Computed values

| Compound | Symmetry | Case | Method | Remark | Result | experiment |
|---|---|---|---|---|---|---|
| KAgF4 | P4/mmm | - | DFT (PBE) | - | net spin moment 0.0 μB/atom | - |
| CdCl2 | R-3m | freestanding sheet, 3-layer-thick film | PBE+D3(BJ) | - | cleaving energy 0.2 J/m^2 | - |
| CsCl-type TiZn | - | - | DFT (PBE) | - | bulk modulus B0 109 GPa | - |
| NaMnSb | Cmcm | - | r²SCAN+rVV10 | - | net spin moment 0.0 μB/atom | - |
| ordered Sn0.5Ge0.5 | Pmma | - | DFT (PBE) | doubtful | D(E) averaged from about 0.2 eV below to about 0.2 eV above EF 0.115 states/eV per atom | - |
| ordered Sc0.5Ga0.5N | R-3m | - | DFT (PBEsol) | - | electron band mass 0.49 m_e | - |
| Au2TlBi | P-6m2 | - | DFT (PBE) | - | net spin moment 0.0 μB/atom | - |
| PtBr2 | Pnnm | - | rev-vdW-DF2 | - | E_f -0.1 eV per atom | PtBr2 (phase not stated): formation enthalpy = -82 kJ/mol (298 K) |
| PbI2 | P21/c | - | r²SCAN+rVV10 | - | cell volume per atom 40 Å3/atom | PbI2 (R-3m): volume = 41.84 Å³/atom (diffraction) |
| UWN2 | Pnma | - | r2SCAN meta-GGA | - | bulk modulus B0 261 GPa | - |
| AlB2-type MgB2 | P6/mmm | -1.6% biaxial strain in the (11-20) plane | r2SCAN meta-GGA | - | min. optical phonon freq. at Γ (imag. as negative) 356.8 cm⁻¹; electron-phonon mass enhancement parameter λ 0.636; electron mean free path λ (300 K) 20.50 nm | unstrained MgB2 (P6/mmm): electron–phonon coupling constant = 0.9 (by McMillan's formula, from measured Tc and average phonon energy, mu* = 0.1 assumed) |
| Zr2SnPtS8 | C2/m | freestanding sheet, 2-layer-thick film | PBE+D3(BJ) | - | cleaving energy 0.3 J/m^2 | - |
| hexagonal diamond Si | P63/mmc | +1.5% shear strain between [1-100] and [11-20] | GW (G0W0 from PBE) | - | computed band-gap energy 0.7 eV | unstrained Si (4-layer polytype, P63/mmc): band gap = 1.2 eV (optical transmission) |
| NaPrTe2 | Fd-3m | - | r2SCAN meta-GGA | - | mass density 5.10 g/cc; E_hull (compound itself excluded from the hull) -79 meV per atom | - |
| Cs3Cu3P2 | R-3m | - | r2SCAN meta-GGA | - | mass density 4.68 g/cc; E_hull (compound itself excluded from the hull) -37 meV per atom; atomization energy per atom 2.95 eV per atom | - |
| GaAl2N3 | P3m1 | - | GW (G0W0 from PBE) | - | computed smallest direct gap 4.420 eV | GaAl2N3 (alloy, P63mc): band gap = 4.87 eV (film, optical transmittance and reflectance) |
| Heusler Co2TiSi | - | transition: Curie | PBE force theorem | - | Curie-Weiss temperature ΘCW from force-theorem exchange parameters 570 K; width of the magnon spectrum from force-theorem calculations 657 meV; Dsw (magnetic force theorem) 392 meV Å² | - |
| SmPt3Si(111) surface | P4mm | - | r2SCAN meta-GGA | - | specific surface energy 1.3 J/m^2 | - |
| LuTeI | Cmcm | - | DD-r²SCANH with spin-orbit coupling | - | DD-r²SCANH direct–fundamental gap difference Eg,dir − Eg 0.13 eV | - |
| Fe4CuAl8 | I4/mmm | - | r2SCAN meta-GGA | - | cell volume per atom 13 Å3/atom | - |
| Na2HfO3 | C2/m | - | r2SCAN meta-GGA | - | E_f -2.8 eV per atom | - |
| K2CuO3 | Cmcm | - | r2SCAN meta-GGA | - | max. atomic moment 0.65 Bohr magnetons; μ0M 0.00 T; E(lowest non-FM order) − E(FM) -42 meV per magnetic atom | - |
| RbCu2Si | R-3m | - | r2SCAN meta-GGA | - | E_f -0.1 eV per atom | - |
| Tl2PbSnS4 | Cc | - | r²SCAN+rVV10 | - | shear modulus G 10 GPa; modulus of elasticity 28 GPa | - |
| TiNb2B6 | R-3m | - | PET-OMAD-S (machine-learned potential) | - | polycrystalline transverse sound velocity 5.771 km s⁻¹; elastic Debye temperature θD 912.8 K | - |
| LiLuO2 | P2_1/m | - | HSE06 hybrid DFT | - | computed smallest direct band-gap energy Eg,dir 6.10 eV; mass density 8.45 g/cc; E_hull (compound itself excluded from the hull) 100 meV per atom | - |
| cubic SrCl2 | - | under an applied pressure of 4.5 GPa | DFT (PBEsol) | - | unit-cell edge length a 6.699 Å; mass density 3.502 g/cc; average nearest-neighbor distance 2.901 Å; minimum distance from Sr to its nearest neighbors 2.901 Å; distance from strontium to the furthest atom in its first coordination sphere 2.901 Å; ΔV/V -9.047 % | SrCl2 (cF12, Fm-3m) at ambient pressure: a = 6.97 Å; SrCl2 (fluorite, Fm-3m) at ambient pressure: density = 3.052 g/cm³ (300 K, X-ray) |
| V2SiS4 | Fd-3m | - | r2SCAN meta-GGA | - | mass density 3.48 g/cc; atomization energy per atom 4.72 eV per atom | - |
| Mn2FeO3 | C2/m | - | r²SCAN+U | - | cell volume per atom 11 Å3/atom | - |
| Lu6NiTl2 | Immm | - | r2SCAN meta-GGA | - | mass density 10.95 g/cc; E_hull (compound itself excluded from the hull) 33 meV per atom; atomization energy per atom 4.17 eV per atom; DOS at the Fermi level 0.76 per eV per atom | - |
| BN | Fmm2 | at 1 GPa | rev-vdW-DF2 | - | cell volume per atom 9 Å3/atom | BN (F-43m) at ambient pressure: volume = 5.91 Å³/atom (diffraction) |
| TlCoCl3 | P6_3/mmc | - | r²SCAN+U+rVV10 | - | cell volume per atom 24 Å3/atom | - |